{"formula": "Si2N2O", "sg": "Cmc21", "xc": "DFT-PBEsol", "Debye temperature from elastic constants [K]": 830.7}
{"formula": "wurtzite InN", "sg": "P63mc", "case": "+2.4% biaxial strain in the (0001) plane", "xc": "DFT-PBEsol", "Debye temperature from elastic constants [K]": 375.3, "lab value": "unstrained InN (P63mc): Debye temperature 674 K (300 K)"}
{"formula": "C49 HfSi2", "xc": "DFT-PBEsol", "Debye temperature from elastic constants [K]": 462.2}
{"formula": "Na2LiF3", "sg": "Immm, no. 71", "xc": "PET-MAD-S 1.6+D3(BJ) (machine-learned potential)", "Debye temperature from elastic constants [K]": 538.4}
{"formula": "In2GaAlSb4", "sg": "P-42m, no. 111", "xc": "DFT (LDA)", "Debye temperature from elastic constants [K]": 232.0}
{"formula": "In2Ga2PAs2Sb", "sg": "Pmm2", "xc": "DFT-PBEsol", "remark": "doubtful", "Debye temperature from elastic constants [K]": 269.8}
{"formula": "TiSiC2", "sg": "P-4m2, no. 115", "xc": "DFT-PBE", "Debye temperature from elastic constants [K]": 630.1}
{"formula": "α-NiS", "sg": "P6_3/mmc, no. 194", "xc": "DFT-PBEsol", "Debye temperature from elastic constants [K]": 283.7, "lab value": "Debye temperature 373 K (calorimetric, low-temperature heat capacity)"}
{"formula": "B2 MgAg", "xc": "DFT (LDA)", "Debye temperature from elastic constants [K]": 317.5}
{"formula": "CoCuAl2", "sg": "Fm-3m, no. 225", "xc": "DFT-PBEsol", "Debye temperature from elastic constants [K]": 493.2}
{"formula": "In2Ga2N3As", "sg": "Pm, no. 6", "xc": "GFN1-xTB (tight binding)", "Debye temperature from elastic constants [K]": 282.4}
{"formula": "L12 LiAl3", "xc": "DFT-r2SCAN", "Debye temperature from elastic constants [K]": 597.1}